Compound  Space group  System  Method  Remark  Computed band gap [eV]  measured
Na2AcYS4  P2/m  at 6 GPa  M06-SX  -  3.34  -
CaFeOSe  Cmc21  -  GW (G0W0 from r²SCAN)  -  1.91  band gap = 2.11 eV (polar orthorhombic layered polymorph (Cmc21), powder, diffuse reflectance UV-visible spectroscopy)
Hf3ZrN2  Amm2  -  HISS  -  0.00  -
Zr₄GeC₂As  P-6m2  -  HSE06  -  0.00  -
HfIn₂I₄Br₂  C2/m  -  HSE06  -  2.69  -
nickel monoboride (NiB)  Pnma  -  HISS  -  0.00  NiB (Cmcm): band gap = 0 eV (metallic, no gap)
BaGd2Sc2O7  P42/mnm  -  r2SCAN  -  4.11  -
CdMgO₂  R3m  under 4 GPa pressure  evGW@r²SCAN  -  2.80  -
AgSi2As3  Cmc21  -  HSEsol  -  1.31  -
Cs₂O₈IBr  I-4m2  biaxially strained by +1.5% in the (001) plane  DD-RSH-CAM  -  8.21  -
Mg0.875V0.125S  Fm-3m  random alloy  HSE06  -  2.85  -
Tl2ErYSe4  P2/m  -  HSE06  4f levels left out  1.66  -
Pt₅MgP  P4/mmm  -  r²SCAN+SOC  -  0.00  -
Ca2Zn(PO4)2·2H2O  P-1  -  HSE06  -  6.85  -
Hf₃RbCs₂Ge₃SbO₁₆  Cm  -  r²SCANh  -  5.21  -
VAl₂Te₄  P-3m1  -  HSE06  -  1.26  -